First ionization energy
- praseodymium (Pr): 5.47 eV
- neodymium (Nd): 5.53 eV